First-principles data

At the the RPA on formation and cohesion (on PBEsol's orbitals) level, SbAs3 [R3] shows a RPA energy of formation ΔEf of 0.05 eV atom⁻¹. Measurements on NiIn (P6/mmm) find a formation enthalpy of -47.35 kJ/mol (298.15 K, experimental value quoted from Schmid). At the the RPA on formation and cohesion (on PBEsol's orbitals) level, B2 NiIn (remark: from fcc In) shows a RPA energy of formation ΔEf of -0.14 eV atom⁻¹. At the the RPA on formation and cohesion (on PBEsol's orbitals) level, YPtIn [P-62m] (remark: from fcc In) shows a RPA energy of formation ΔEf of -1.08 eV atom⁻¹. As measured, LaAs (Fm-3m) has a formation enthalpy of -1.58 eV/atom (NaCl structure). At the the RPA on formation and cohesion (on PBEsol's orbitals) level, rock salt LaAs (remark: from grey As) shows a RPA energy of formation ΔEf of -1.66 eV atom⁻¹.